Simulation summary

HSE06 run on Sc2Si2O7 [P2_1/c] (remark: doubtful: it includes the strain energy of another functional's geometry) finished: formation energy per atom = -3.37 eV per atom
r²SCAN+rVV10 run on Pb3O2Br2 [C2/m] finished: total magnetic moment per atom = 0.00 μ_B/atom
r2SCAN run on ordered Hg0.25Zn0.75S0.75Te0.25 [R3m], uniaxial [1-100] strain of -0.8% (remark: doubtful: the cells may differ in a second way, such as a distortion that only some of them made, so their differences needn't come from the stated change; without LO-TO splitting) finished: ω_max(Γ) = 327 cm⁻¹
r²SCAN+rVV10 run on Re2Hg5O10 [P2_1/c] finished: pressure coefficient of the band gap dE_g/dP = 8.6 meV/GPa, calculated volume deformation potential of the band gap aV = -0.33 eV, calculated dE_g^dir/d ln V = -1.16 eV, B = 37.8 GPa
r²SCAN with HSE06 band edges run on CuAu-type In0.5Ga0.5P, interstitial gallium, at the chemical potential limit most favorable to the defect (remark: further charges may be stable) finished: E_f(q = +3, EF = E_VBM) = 1.18 eV, E_f(q = +2, EF = E_VBM) = 1.50 eV, E_f(q = +1, EF = E_VBM) = 2.07 eV, E_f(q = 0, EF = E_VBM) = 3.81 eV
HSE06 with spin–orbit coupling run on Li2ZnGeS4 [Pc], electrons finished: Seebeck coefficient S at T = 300 K and doping concentration 1e+18 cm⁻³ = -631 uV/K, Seebeck coefficient S at T = 300 K and doping concentration 1e+19 cm⁻³ = -433 uV/K, Seebeck coefficient S at T = 300 K and doping concentration 1e+20 cm⁻³ = -242 uV/K, Seebeck coefficient S at T = 300 K and doping concentration 1e+21 cm⁻³ = -70 uV/K
PBEsol run on Sn2AlYMg [P3m1] finished: lowest zone-center optical phonon frequency (negative if imaginary) = 78.56 cm⁻¹
r²SCAN+D3(BJ) run on InBi3Se3Te3 [R3m] finished: lowest zone-center optical phonon frequency (negative if imaginary) = 15.69 cm⁻¹
r2SCAN run on Fe3ZnSb12 [R-3] finished: theoretical density = 7.00 g/cm^3
r2SCAN run on PtPd2Se4 [Imma] finished: spectral reflectance R(λ) at 450 nm = 44 %, spectral reflectance R(λ) at 550 nm = 56 %, spectral reflectance R(λ) at 633 nm = 56 %, spectral reflectance R(λ) at 650 nm = 56 %
r²SCAN+U run on MgMo2O5 [Cmcm] finished: total magnetic moment per atom = 0.00 μ_B/atom
r2SCAN run on Ga3Rh2Sc2 [C2/m] finished: width of the hyperbolic frequency range = 0.00 eV, interband ε2 averaged over 800–2500 nm = 35
HSE06 run on AtBr [Cmc2_1] finished: calculated energy gap = 1.52 eV
r2SCAN run on Ga6Ca5O14 [Cmc2_1] finished: refractive index na (E ∥ a) = 1.800, index of refraction for b-polarized light = 1.795, refractive index for light polarized along the c axis = 1.796
r2SCAN run on SnYF7 [P2_1] finished: cell volume per atom = 14.9 Å3/atom [experiment: volume 14.43 Å³/atom (293 K, diffraction)]
r2SCAN run on Ir3La4Ge [Pmm2] finished: formation energy per atom = -0.81 eV per atom
r²SCAN+rVV10 run on MgGa2Br2Cl6 [P-3] finished: ⟨q_Bader⟩(Mg) = 1.75 e, ⟨q_Bader⟩(Ga) = 1.58 e, ⟨q_Bader⟩(Br) = -0.46 e, ⟨q_Bader⟩(Cl) = -0.67 e
PBEsol run on Fe2CuSe4 [C2/m] finished: compression modulus = 91 GPa
r2SCAN run on BiYO4 [P2/c] finished: compression modulus = 134 GPa
r2SCAN run on AlMgY3S7 [P6_3] finished: cell volume per atom = 20.9 Å3/atom
r2SCAN run on TiCoNaSe3 [P2_1/m] finished: mean Bader atomic volume of sodium = 10.0 Å3, mean Bader atomic volume of cobalt = 12.9 Å3, mean Bader atomic volume of titanium = 9.8 Å3, mean Bader atomic volume of selenium = 31.0 Å3
PBEsol run on AgAuZr4 [P4/mmm] finished: ab-plane ρ × λ = 18.64 10⁻¹⁶ Ω m², ρλ along the c-axis = 15.21 10⁻¹⁶ Ω m², Poisson's ratio (Voigt–Reuss–Hill average) = 0.341, polycrystalline longitudinal sound velocity = 4.466 km s⁻¹, transverse sound velocity vt of the polycrystalline aggregate = 2.194 km s⁻¹, θD from the mean sound velocity = 267.8 K
vdW-DF2 run on Pb5CdSe3Te3 [P1], Bi substituting for Te (next to 1 Cd and 5 Pb), 1 in 6 (remark: doubtful: it includes the strain energy of another functional's geometry) finished: ΔE_sub = 1.63 eV
r²SCAN and r²SCAN+rVV10 run on MoWZrO8 [P3m1] (remark: signs depend on the cell's orientation) finished: electrooptic constant r22 = 0.69 pm/V, electrooptic constant r51 = 0.66 pm/V, electrooptic constant r13 = 0.23 pm/V, electrooptic constant r33 = -0.22 pm/V
a dielectric-dependent hybrid with spin–orbit coupling run on BaHf0.75Sn0.25O3/La0.5Bi0.5YO3, (001) orientation, at the in-plane lattice constant of BaSnO3 finished: valence band lineup (BaHf0.75Sn0.25O3 measured from La0.5Bi0.5YO3) = -1.515 eV, calculated band gap of BaHf0.75Sn0.25O3 = 6.040 eV, calculated band gap of La0.5Bi0.5YO3 = 4.029 eV
r2SCAN run on AgNi6Sc12 [Im-3] finished: magnetic moment on the scandium atom = 0.09 μ_B, magnetic moment on the nickel atom = 0.04 μ_B, magnetic moment on the silver atom = 0.10 μ_B
r2SCAN run on Al3AuZr2 [R-3m] finished: Fermi-level DOS including spin-orbit effects = 0.50 per eV per atom
r2SCAN run on K2PO4 [P21/c] finished: ⟨q_Bader⟩(K) = 0.88 e, ⟨q_Bader⟩(P) = 3.81 e, ⟨q_Bader⟩(O) = -1.39 e
r²SCAN+rVV10 run on AgIn3P2Te2 [P-4m2], (114) surface, ending in In over PTe, from the bulk band edges finished: CBM depth below vacuum = 4.65 eV
HSE06 run on PuAcK2Se4 [P2/m] finished: calculated minimum direct band gap = 2.35 eV
r²SCAN+rVV10 run on HfCaBr6 [P-31m] finished: energy above the convex hull = 43 meV atom⁻¹, E_coh = 4.02 eV per atom, theoretical density = 4.27 g/cm^3, formation energy with SOC = -1.797 eV per atom
r²SCAN+rVV10 run on Ag(111)/1L-MoTe2 contact finished: work of adhesion W_adh for rigid separation = 0.785 J m-2, equilibrium interlayer distance deq = 2.814 Å, work function Φ of the contact = 4.304 eV